Ca3Al2Si4 [C2/m]; r2SCAN meta-GGA; ΔHf -0.44 eV per atom
Ga2AsPS6Se2 [P1]; r2SCAN meta-GGA; ⟨ε∞⟩ 5.619; zero-frequency electronic refractive index (directional average) 2.370
TaRuRhPd intermetallic [Pmmm]; r2SCAN meta-GGA; ΔHf -0.42 eV per atom
CrFeIr6 intermetallic [P4/mmm], periodic 1/1 multilayer; r²SCAN+SOC; N(E) within ~0.4 eV of EF 0.774 states/eV per atom; maximum atom-resolved spin moment 3.168 Bohr magnetons; maximum on-site orbital magnetic moment (absolute value) 0.078 Bohr magnetons
Cs2MoS4 (caesium tetrathiomolybdate) [Pnma], (111) facet; r²SCAN+rVV10; specific surface energy 0.26 J/m²
rock-salt burnt lime, (110) biaxial strain, ε = -2.4%; HSE06 hybrid DFT; electron effective mass m* 0.54 m0; vs lab value: unstrained CaO (phase not stated): electron mass 0.68 m_e (700 to 800 K, polaron, Hall mobility)
ZrW2O8 (zirconium tungstate) [C2/c]; vdW-DF3-opt2; mean atomic volume 12.6 Å³ per atom; vs lab value: ZrW2O8 (P213): volume 17.44 Å³/atom (diffraction)
Pt2PdAu9 intermetallic [P4/mmm], substitutional copper on the gold site (CuAu) (site 2 of 4), 1 in every 18 substituted; BEEF-vdW (remark: doubtful: it includes the strain energy of another functional's geometry); energy of substitution -0.14 eV
IrH7F12 [C2/m]; r²SCAN+rVV10; mean atomic volume 9.8 Å³ per atom
V5Mn4Ir [P4/mmm]; r2SCAN meta-GGA; elastic constant C11 211 GPa; elastic constant C12 54.5 GPa; elastic constant C13 76.2 GPa; elastic constant C33 184 GPa; elastic constant C44 100 GPa; elastic constant C66 94.2 GPa
baddeleyite-type hafnium(IV) oxide, lutetium–fluorine defect pair (Lu_Hf–F_i); PBE0 (remark: the host may rearrange around Lu_Hf–F_i(-1); Lu_Hf–F_i can rearrange into a lower defect; the host may rearrange around F_i(0); F_i can rearrange into a lower defect); association energy (isolated defects minus complex) for (Lu_Hf–F_i)^-1 formed from Lu_Hf^-1 + F_i^0 0.47 eV
barium chromium plutonium nitride BaCrPuN4 [P-1]; r²SCAN shifted to the HSE06 gap; computed E_onset − Eg 0.15 eV; photon energy at which the direct absorption coefficient reaches 10 μm⁻¹ 2.35 eV; coefficient of direct absorption for 589 nm light 8.5 per μm; theoretical maximum power conversion efficiency of a 0.5 μm thick solar cell from direct absorption 21.3 %